DFT results

| compound | space group | system | theory | remark | result | experiment |
|---|---|---|---|---|---|---|
| rhombohedral Ir₃La₂Ge | R3̄m | 193Ir Mössbauer spectrum | r²SCAN | - | Ir isomer shift δ (vs. Ir metal) 0.39 mm/s | - |
| monoclinic Ru₃Ba₂O₈ | C2/m | - | r²SCAN | - | principal component of the electric field gradient at the barium site -14.1 ×10²¹ V/m²; Ba quadrupolar asymmetry parameter ηQ 0.62; magnitude of e²qQ/h at the Ba site 80.3 MHz; highest-frequency Ba NQR line 42.6 MHz | - |
| trigonal V₂HfSSe₅ | P3m1 | - | HSE06+D3(BJ) | - | net magnetization 0.2 μB/atom | - |
| monoclinic Zn₃TeS₂ | Cc | - | r²SCAN | - | C11 117 GPa; C12 45.7 GPa; C13 36.3 GPa; C22 116 GPa; C23 37.3 GPa; C33 124 GPa | - |
| monoclinic silicon diselenide | P2₁/c | - | r²SCAN+rVV10 | - | ΔE_hull 0.0 meV atom⁻¹; cohesive energy per atom 3.91 eV atom⁻¹; mass per unit volume 3.80 g/cm^3 | SiSe2 (phase not stated): cohesive energy 3.61 eV per atom (heats of formation), density 3.665 g/cm³ |
| hexagonal CuZnP | P6̄2m | - | PET-OMAD-S (machine-learned potential) | without LO-TO splitting | maximum zone-center phonon frequency (no LO-TO splitting) 349 1/cm | - |
| monoclinic Sn₂Zn₂Sb₃P | C2 | hole-type charge carriers | HSE06+SOC | - | S at carrier concentration 1e+18 cm⁻³ and T = 900 K 128 uV/K; S at carrier concentration 1e+19 cm⁻³ and T = 900 K 336 uV/K; S at carrier concentration 1e+20 cm⁻³ and T = 900 K 185 uV/K | - |
| monoclinic PdLiF₄ | P2₁/c | - | HSE | - | largest unsigned sphere-projected magnetic moment among palladium sites 0.61 μ_B | - |
| orthorhombic NaIO₂F₂ (110) | Cmcm | F-terminated, with I, 2 O and F beneath, from the bulk band edges | HSE | - | E_vac − E_CBM 2.8 eV | - |
| Ca2MgCu3Ga4 | P-4m2 | - | r²SCAN | - | mean net atomic charge of Ca from Bader analysis 1.39 e; mean net atomic charge of Mg from Bader analysis 1.48 e; mean net atomic charge of Cu from Bader analysis -0.67 e; mean net atomic charge of Ga from Bader analysis -0.56 e | - |
| triclinic Ta₂Cu₃O₈ | P1̄ | - | r²SCAN with the gap of HSE06, with independent particles | - | optical constant k of the film at 193 nm 0.52; film RI at 193 nm 2.60 | - |
| tetragonal CrFeNd₂O₆ | P4/mmm | - | PET-OMat-S (machine-learned potential) | - | volume per atom 12 A^3/atom | - |
| LaPd9Cu3 | C2/m | - | r²SCAN | - | absorption cross section per particle volume (C_abs/V) for a small sphere immersed in water, 400 to 700 nm 15 μm²/μm³; absorption cross section per particle volume (C_abs/V) for a small sphere immersed in water, 700 to 1350 nm 5.2 μm²/μm³ | - |
| Cs2PaNpSe4 | P2/m | - | r²SCAN+rVV10 | - | absolute local spin moment on Pa including SOC 1.17 μ_B; absolute local spin moment on Np including SOC 3.66 μ_B | - |
| tetragonal Co₂LaP₂ | P4/nmm | - | r²SCAN | - | minimum cobalt–phosphorus bond distance d_min 2.25 angstrom; minimum lanthanum–phosphorus bond distance d_min 3.03 angstrom | - |
| Tl2SrMgCl6 | R-3 | - | r²SCAN shifted to the HSE06 gap+SOC | - | lowest photon energy with direct absorption coefficient α_dir ≥ 1 μm⁻¹ 4.93 eV; calculated absorption onset relative to the band gap 0.01 eV; lowest photon energy with direct absorption coefficient α_dir ≥ 10 μm⁻¹ 5.03 eV; optical absorption coefficient for vertical transitions at a wavelength of 589 nm 0.00 per μm; ideal PCE at 0.5 μm absorber thickness (direct transitions only) 0.0 % | - |
| Cu2CdSnTe4 | I-42m | Al on Sn's site | HSE | - | acceptor ionization energy (-/0) 0.04 eV; (-/0) defect level below the bottom of the conduction band 0.67 eV | - |
| tetragonal NiCuRh₄W₂ | P4/nmm | SL with (m, n) = (2, 2) | r²SCAN | - | enthalpy of formation -0.2 eV atom⁻¹ | - |
| tetragonal InZn₂Pd₄Zr | P4/mmm | - | r²SCAN | - | per-atom electron population of the occupied In(5s) states 1.2; centre of gravity of the occupied In 5s states with respect to the Fermi energy -6.79 eV; per-atom electron population of the occupied In(5p) states 2.6; centre of gravity of the occupied In 5p states with respect to the Fermi energy -3.70 eV | - |
| Be2Zn5Hg3Te10 | Pm | - | HSE | - | E_onset (α = 10 μm⁻¹) 2.434 eV; reflectivity at 589 nm 29.69 %; n(589 nm) 3.383; extinction coefficient at 589 nm 0.188; n(193 nm) 1.923; extinction coefficient at 193 nm 2.292 | - |
| α-NaVO3 | C2/c | - | HSE | - | calculated band gap 4.9 eV | band gap 3.1 eV (powder, 295 K, diffuse reflectance) |
| tetragonal Ti₂Hf₃GeO₁₂ | I4₁/a | - | r²SCAN | - | mass per unit volume 7.90 g/cm^3; energy relative to the most stable decomposition products 8 meV atom⁻¹ | - |
| melt-quenched amorphous zinc germanium indium oxide (Ge/(Zn+Ge+In) = 0.3, In/(Zn+Ge+In) = 0.15) | - | - | r²SCAN | a learned potential made the glass | dielectric constant κ (static) 10.7 | - |
| ZnAl2Te4 | P-42m | - | r²SCAN and r²SCAN+rVV10 | signs depend on the cell's orientation | electro-optical coefficient r63 -3.14 pm/V; electro-optical coefficient r41 -2.73 pm/V | - |
| triclinic CuMg₂As₂O₈ (001) | P1̄ | d_slab = 18.6 Å | r²SCAN+D3(BJ)-ATM | doubtful: it includes the strain energy of another functional's geometry | surface energy σ 0.6 J/m2 | - |
| monoclinic Ra₅SiI₅ | C2/m | - | r²SCAN+rVV10 | - | resistivity–mean free path product along the worst axis 76.3 ×10⁻¹⁶ Ω m² | - |
| tetragonal RuNi₃Ti₈ | P4/mmm | - | r²SCAN | - | resistivity–mean free path product along the worst axis 24.1 ×10⁻¹⁶ Ω m² | - |
| monoclinic HfAgRbTe₃ | P2₁/m | - | r²SCAN+rVV10 | - | enthalpy of formation -0.9 eV atom⁻¹ | - |
| RuO₂(110)/1L ZrS₃ contact | - | - | r²SCAN+rVV10 | - | unrelaxed work of adhesion 0.350 J/m2; out-of-plane spacing between the 2D layer and the electrode 2.43 angstrom; contact work function 5.441 eV; vacuum level shift on adding the 2D layer -0.029 eV | - |
| rocksalt sodium fluoride | Fm3̄m | - | LAK | - | longitudinal acoustic velocity (vL) 6.17 km/s; transverse sound velocity 3.53 km/s; Debye temperature (ΘD) 507 K | longitudinal speed of sound 5.66 km/s (rock salt, polycrystal), transverse speed of sound 3.323 km/s (NaCl structure, polycrystal, derived from elastic constants and density, VRH average), Debye temperature 492 K (from elastic constants at 4.2 K) |
| Gd₃Ga₅O₁₂ garnet | - | - | optB86b-vdW | - | longitudinal acoustic velocity (vL) 6.18 km/s; transverse sound velocity 3.37 km/s; Debye temperature (ΘD) 488 K | longitudinal speed of sound 6.393 km/s (garnet, single crystal, 298 K, Hill average of single-crystal constants, adiabatic, ultrasonic pulse), transverse speed of sound 3.528 km/s (garnet, single crystal, 293 K, Hill average of single-crystal constants, adiabatic, ultrasonic pulse), Debye temperature 520 K |
| cubic SnPd₂Li | Fm3̄m | - | r²SCAN | - | volume per atom 16 A^3/atom | volume 15.36 Å³/atom (diffraction) |